At the hybrid DFT (HSE06) level, H2 I3 O9 Rb1 (P1) shows a calculated least direct gap of 4.84 eV, a calculated band gap with spin-orbit coupling of 4.74 eV and a calculated least direct gap with spin-orbit coupling of 4.75 eV. At the r²SCAN0 level, red bronze KMo3O9 (C2/m) shows a calculated least direct gap of 1.78 eV. At the r²SCAN+U level, F6 Li1 Pu1 Tl2 (Pmmn) shows a calculated least direct gap of 1.63 eV and a calculated band gap with spin-orbit coupling of 1.04 eV. According to DFT (r2SCAN), RaSi4O9 (P-6c2) has a calculated least direct gap of 5.10 eV and a calculated band gap with spin-orbit coupling of 4.96 eV. According to hybrid DFT (HSE06), Cl4 Li1 U1 (I4_1/a) has a calculated least direct gap of 3.46 eV. When Cd1 P2 Rb2 Se6 (P21/c) is measured, the band gap is 2.58 eV (monoclinic). According to hybrid DFT (HSE06), Cd1 P2 Rb2 Se6 (P2_1/c) has a calculated least direct gap of 2.96 eV and a calculated band gap with spin-orbit coupling of 2.82 eV. According to hybrid DFT (HSE06), C2H5KN3O4PS (P-1) has a calculated least direct gap of 5.19 eV and a calculated band gap with spin-orbit coupling of 5.16 eV. At the hybrid DFT (HSE06) level, Mn1 O12 Ti1 V4 (C2) shows a calculated least direct gap of 2.23 eV. At the hybrid DFT (HSE06) level, Ag1 Al1 O6 Si2 (C2/c) shows a calculated least direct gap of 4.91 eV, a calculated band gap with spin-orbit coupling of 4.82 eV, a density of 4.54 g/cm³ and an energy above competing phases of 60 meV/atom. At the hybrid DFT (HSE06) level, (NH4)2MoCl6 (C2/m) shows a calculated least direct gap of 1.43 eV. According to hybrid DFT (HSE06), Ga1 Nd1 Te2 (P2_1/m) (remark: 4f levels left out) has a calculated least direct gap of 1.36 eV. According to r²SCAN+rVV10, Hg1 P4 Sn2 Zn1 (I-4) has a calculated least direct gap of 0.67 eV. According to hybrid DFT (HSE06), Bi1 Hf2 In1 O8 (P2) has a calculated least direct gap of 2.91 eV. At the r²SCAN+rVV10 level, RbTl4Br5 (Immm) shows a calculated least direct gap of 2.73 eV and a calculated band gap with spin-orbit coupling of 2.46 eV. At the hybrid DFT (HSE06) level, LaAuSnTe3 (Cmcm) shows a calculated least direct gap of 1.29 eV, a calculated band gap with spin-orbit coupling of 0.50 eV and a calculated least direct gap with spin-orbit coupling of 1.13 eV. In experiments on Sr3BiN (Pm-3m), the optical gap is 0.89 eV (at an unstated temperature, by diffuse reflectance, on a powder) and the band gap is 0.89 eV (powder, diffuse reflectance). At the hybrid DFT (HSE06) level, Sr3BiN (P63/mmc) shows a calculated least direct gap of 0.90 eV, a calculated band gap with spin-orbit coupling of 0.61 eV and a calculated least direct gap with spin-orbit coupling of 0.61 eV. At the hybrid DFT (HSE06) level, Mg1 P2 Zn2 (P4_2/nmc) shows a calculated least direct gap of 1.92 eV. According to hybrid DFT (HSE06), O6 Pm1 Se2 Tl1 (C2/c) (remark: 4f levels left out) has a calculated least direct gap of 4.83 eV, a calculated band gap with spin-orbit coupling of 4.73 eV and a calculated least direct gap with spin-orbit coupling of 4.75 eV. At the hybrid DFT (HSE06) level, Ba3 O6 Rh1 Tl1 (R-3c) shows a calculated least direct gap of 2.16 eV, a calculated band gap with spin-orbit coupling of 1.99 eV and a calculated least direct gap with spin-orbit coupling of 2.10 eV. According to hybrid DFT (HSE06), Ba1 C2 Cs3 F3 O6 Pb2 Po1 (P3m1) has a calculated least direct gap of 1.58 eV. At the DFT-PBEsol level, La1 Lu3 O14 Ti4 (R32) shows a calculated least direct gap of 3.10 eV. According to hybrid DFT (HSE06), Ba1 Mn1 S4 Y1 (P-1) has a calculated least direct gap of 1.28 eV. At the DFT (r2SCAN) level, Bi1 Cu6 O8 (Fm-3m) shows a calculated least direct gap of 0.17 eV. According to hybrid DFT (HSE06), Au1 S1 (C2/m) has a calculated least direct gap of 1.91 eV. At the hybrid DFT (HSE06) level, Cu3 S2 Se2 Ta1 (Cmm2) shows a calculated least direct gap of 3.23 eV, a calculated band gap with spin-orbit coupling of 2.63 eV, a density of 5.43 g/cm³ and an energy above competing phases of -1 meV/atom. At the PBE0 level, B2 Hf1 O5 (P2_1/c) shows a calculated least direct gap of 7.21 eV. At the r²SCAN+rVV10 level, TlBiCuCl6 (C2) shows a calculated least direct gap of 1.06 eV and a calculated band gap with spin-orbit coupling of 1.00 eV. At the hybrid DFT (HSE06) level, C7H10N2 (P2_1/c) shows a calculated least direct gap of 4.40 eV and a calculated band gap with spin-orbit coupling of 4.30 eV. At the hybrid DFT (HSE06) level, O6 Sm3 Tb1 (R-3) (remark: 4f levels left out) shows a calculated least direct gap of 5.43 eV. At the hybrid DFT (HSE06) level, Gd2MgZrO6 (R3) shows a calculated least direct gap of 6.17 eV, a density of 6.73 g/cm³ and an energy above competing phases of 68 meV/atom. According to hybrid DFT (HSE06), Ca2 Cu1 Li7 N4 (Imm2) has a calculated least direct gap of 1.54 eV and a calculated band gap with spin-orbit coupling of 1.39 eV. At the hybrid DFT (HSE06) level, Ce1 Cs2 F6 Rb1 (P2_1/c) shows a calculated least direct gap of 3.82 eV.